Simulation summary

r2SCAN + spin-orbit coupling predicts that K2BiInO4 (P2/m) has a valence spin splitting of 0.00 meV, a valence spin splitting coefficient α of 0.00 eV Å, a conduction spin splitting of 0.00 meV and a conduction spin splitting coefficient α of 0.00 eV Å.

DFT (r2SCAN) predicts that the (210) face of Co2GaPa (Fm-3m) (remark: perhaps lowered by a distortion) has a surface energy of 1.38 J/m².

DFT (r2SCAN) predicts that S2Sc2Se (Immm) (under +3% shear between [001] and [100]) has an energy relative to the unstrained cell of 2.993 meV/atom and a shear stress of 1.394 GPa.

HSE06+D3 predicts that Se2Sn (R-3m) has a calculated smallest direct gap of 1.459 eV. Experimentally, Se2Sn (P-3m1) has a smallest direct gap of 1.62 eV (optical measurement).

DFT (PBEsol) gives Zr2NbN3 (P-3m1) an energy of formation of -1.68 eV per atom.

r2SCAN + spin-orbit coupling predicts that C18H16N4Pt (C2/c) has a valence spin splitting of 0.00 meV, a valence spin splitting coefficient α of 0.00 eV Å, a conduction spin splitting of 0.00 meV and a conduction spin splitting coefficient α of 0.00 eV Å.

DFT (LDA) predicts that NaCl-type CsF (remark: of the electrons alone, at long wavelengths) has a refractive index of 1.59 and a birefringence of 0.000. Experiment gives it a refractive index of 1.478 (cubic, at 589 nm, 298 K).

PET-OMat-S (machine-learned potential) gives Ge5SiC2 (R3m) a volume of 17.1 Å³ per atom.

DFT (r2SCAN) gives Ca2Ge4Rh3Zn (P-4m2) a field gradient Vzz (Ca) of 1.39 ×10²¹ V/m², a field gradient's asymmetry (Ca) of 0.31, a quadrupole coupling size (Ca) of 1.37 MHz, a highest NQR line (Ca) of 0.291 MHz, a field gradient Vzz (Zn) of 1.46 ×10²¹ V/m² and a field gradient's asymmetry (Zn) of 0.00.

DFT (r2SCAN) gives O7Si2SrZr (C2) a strongest Raman line of 532 cm-1, a strongest Raman line percent of area of 11, a strongest Raman line efficiency of 16 ×10⁻⁹ per cm per sr, a total Raman efficiency of 150 ×10⁻⁹ per cm per sr and a mean electronic permittivity of 3.19.

DFT (PBEsol) gives AlGa2Hf (I4/mmm) a lowest optical phonon at the zone centre (negative if imaginary) of 93.89 cm⁻¹, a resistivity from phonons at 300 K (in the basal plane) of 12.10 μΩ cm, a resistivity from phonons at 300 K (along c) of 12.38 μΩ cm, an electron-phonon coupling constant λ of 0.267 and an electrons' mean free path at 300 K of 12.96 nm.

DFT (r2SCAN) predicts that LiNi3Si (Cmcm) has a permittivity at 633 nm (ε1) of -4.9 and a permittivity at 633 nm (ε2) of 15.